{"compound": "In2TiO5", "space_group": "Imm2", "method": "r2SCAN", "remark": "without LO-TO splitting", "highest optical phonon frequency at Γ [cm-1]": 790}
{"compound": "CuMg2O3", "space_group": "C2/m", "method": "r2SCAN", "calculated smallest direct gap [eV]": 1.13}
{"compound": "KTl5S3", "space_group": "Pnma", "method": "r2SCAN+rVV10", "heat of formation [eV/atom]": -0.56}
{"compound": "SrNi9P5", "space_group": "P63/mmc", "method": "r2SCAN", "theoretical density [g/cm3]": 6.63, "energy above the lowest-energy combination of other phases [meV per atom]": -33, "cohesive energy of the solid [eV/atom]": 4.74, "DOS(E_F) [per eV per atom]": 0.54}
{"compound": "KTaO3", "space_group": "Pm-3m", "method": "SCAN", "calculated band gap E_g [eV]": 2.53, "lab value": "band gap = 3.4 eV"}
{"compound": "WTaGe2Si2", "space_group": "P4/mmm", "method": "r2SCAN", "lowest optical phonon frequency at Γ (imaginary shown as negative) [cm-1]": 130.0}
{"compound": "BaTaO2N", "space_group": "Ima2", "method": "HSE06", "calculated band gap E_g [eV]": 2.26, "lab value": "BaTaO2N (cubic perovskite, Pm-3m): band gap = 1.8 eV (powder, diffuse reflectance)"}
{"compound": "LiMoN2H3", "space_group": "P-6m2", "method": "vdW-DF3-opt2", "magnetization M [μB/atom]": 0.00}
{"compound": "rock-salt LaSe", "space_group": "Fm-3m", "method": "PET-OMat-S (machine-learned potential)", "remark": "without LO-TO splitting", "highest optical phonon frequency at Γ [cm-1]": 175}
{"compound": "B2AsSb", "space_group": "P-4m2", "system": "at 12 GPa", "method": "PBEsol", "volume [Å³/atom]": 14.4}
{"compound": "Ag3SI", "space_group": "R3", "method": "rev-vdW-DF2", "theoretical density [g/cm3]": 6.92, "energy above the lowest-energy combination of other phases [meV per atom]": 26, "lab value": "Ag3SI (β, Pm-3m): density = 6.86 g/cm³ (single crystal, measured density)"}
{"compound": "Li2CuGe", "space_group": "P4/nmm", "method": "r2SCAN", "theoretical density [g/cm3]": 4.65, "cohesive energy of the solid [eV/atom]": 3.02, "DOS(E_F) [per eV per atom]": 0.26}
{"compound": "K3Li5S4", "space_group": "P-43m", "method": "PBEsol", "one-third of the trace of the high-frequency dielectric tensor": 3.728, "direction-averaged n(0)": 1.931, "birefringence n_∥ − n_⊥ relative to the optic axis": 0.000}
{"compound": "W2RuAl5", "space_group": "P4/mmm", "method": "PBEsol", "lowest optical phonon frequency at Γ (imaginary shown as negative) [cm-1]": 55.50}
{"compound": "Sn-containing Si(001) at +2% strain in equilibrium with a reservoir of H at Δμ = −0.48 eV", "method": "r2SCAN", "specific surface energy [J/m2]": 0.812, "Δμ at which the surface clears [eV]": -1.07, "mean value of the surface stress [N/m]": 0.442, "distance to the nearest boundary in the phase diagram [eV]": 0.28}
{"compound": "CoFeO(PO4)", "space_group": "C2/c", "method": "r2SCAN+rVV10", "theoretical density [g/cm3]": 4.32, "energy above the lowest-energy combination of other phases [meV per atom]": 11, "cohesive energy of the solid [eV/atom]": 5.41}
{"compound": "RbPdF4", "space_group": "C2/c", "method": "r2SCAN", "theoretical density [g/cm3]": 4.64, "cohesive energy of the solid [eV/atom]": 3.47}
{"compound": "Li3LaP2", "space_group": "P-3m1", "method": "HSE06", "calculated band gap E_g [eV]": 1.02}
{"compound": "LiBa2OsO6", "space_group": "Fm-3m", "method": "r2SCAN", "lowest principal plasma energy [eV]": 1.14, "fraction of incident solar radiation absorbed by a flat surface [%]": 75, "visible light transmission (VLT) at 200 nm film thickness [%]": 11}
{"compound": "shandite-type Ni3Sn2S2", "system": "uniaxially strained by -1.2% along [0001]", "method": "LDA", "volume [Å³/atom]": 15.3, "lab value": "unstrained Ni3Sn2S2 (R-3m): volume = 16.25 Å³/atom (diffraction)"}
{"compound": "Sc3AlO6", "space_group": "Cmc21", "method": "PBE", "theoretical density [g/cm3]": 3.85, "energy above the lowest-energy combination of other phases [meV per atom]": 74, "cohesive energy of the solid [eV/atom]": 6.78}
{"compound": "rock-salt TiC", "system": "uniaxially strained by +2% along [001], zero transverse strain", "method": "PBEsol", "calculated band gap E_g [eV]": 0.00}
{"compound": "VW2", "space_group": "Fmmm", "system": "under biaxial strain of +0.8% in the (001) plane", "method": "MACE-MPA-0 (machine-learned potential)", "volume [Å³/atom]": 15.5}
{"compound": "cubic GaAs (110) surface", "system": "8.0 Å thick", "method": "PBEsol", "calculated band gap E_g [eV]": 0.94, "lab value": "bulk GaAs (F-43m): band gap = 1.4 eV (300 K)"}